- C14H24N6O12S2Zn (P-1): DFT-HSE06 computed Eg^dir 3.22 eV, computed Eg (with SOC) 3.12 eV
- CuScSi (P-62m): DFT-r2SCAN bulk modulus B0 120 GPa
- IrRhB (P21/m): DFT-r2SCAN Rh-site Vzz -2.09 ×10²¹ V/m², EFG asymmetry parameter η at the Rh site 0.54, EFG asymmetry parameter η at the B site 0.01, B quadrupolar coupling magnitude 0.499 MHz, highest-frequency B NQR line 0.249 MHz
- a-ITO (Sn:In = 51:49): r2SCAN+rVV10 (remark: a learned potential made the glass) high-frequency dielectric constant ε∞ 4.37, static dielectric constant ε0 15.2
- β-Al0.75Ga1.25O3/β-In0.25Ga1.75O3 on β-Ga2O3(001): a dielectric-dependent hybrid + spin-orbit coupling (remark: this method failed a lab check: barrier for holes) ΔEv (β-Al0.75Ga1.25O3 relative to β-In0.25Ga1.75O3) -0.036 eV
- Al2Ga3In3Mg8Sr4N16 (Pm): Meep, on r2SCAN with the gap of HSE06 193 nm transmittance as a wire-grid polarizer 28 %
- TiTaW3 (Cm): DFT-r2SCAN average volume per atom 16.3 A^3/atom
- MgNi12Ga3 (P4/mmm): DFT-r2SCAN average volume per atom 11.2 A^3/atom
- C2H8N2O3 (Pna21): r2SCAN+rVV10 ΔE(VB1–VB2) 0.00 eV
- Mo5Ti4 (C2/m): DFT-r2SCAN elastic tensor component C11 279 GPa, elastic tensor component C12 153 GPa, elastic tensor component C13 130 GPa, elastic tensor component C22 240 GPa, elastic tensor component C23 151 GPa, elastic tensor component C33 282 GPa
- delafossite InCuO2 (R-3m): PET-OMat-S (machine-learned potential) (remark: without LO-TO splitting) ω_max(Γ) 627 cm⁻¹; vs measured: highest zone-centre phonon 678 cm⁻¹ (3-layer polytype, powder, Raman)
- In(101) (I4/mmm) on As2Se3(010) (P21/c): r2SCAN+rVV10 (remark: this method failed a lab check: work of separation) work of separation 0.45 J m-2
- VMgF6 (P-1): r2SCAN+U rms displacement of Mg along the b axis at 298 K 0.096 Å, root-mean-square displacement of magnesium along the c axis at 298 K 0.088 Å, root-mean-square displacement of vanadium along the c axis at 298 K 0.078 Å
- VBaKO4 (Pnma): DFT-r2SCAN (remark: has imaginary modes) largest imaginary phonon frequency -14 cm⁻¹, max. phonon frequency 912 cm⁻¹, highest zone-centre LO frequency 910 cm⁻¹
- Co3Ir2 (C2/m): DFT-r2SCAN average on-site force constant of Co 122 N/m, average on-site force constant of Ir 194 N/m
- GaAs(100) with an ErAs overlayer: r2SCAN with HSE06 band edges (remark: this method failed a lab check: a barrier's change between two contacts on one III–V crystal; this method failed a lab check: a barrier's change between two nitrides or other such compounds on Si or Ge; 4f levels left out) ΦBn 1.05 eV, ΦBp 0.18 eV; vs measured: ErAs on GaAs: Schottky barrier for electrons 0.88 eV (approximate; depends on GaAs orientation and deposition)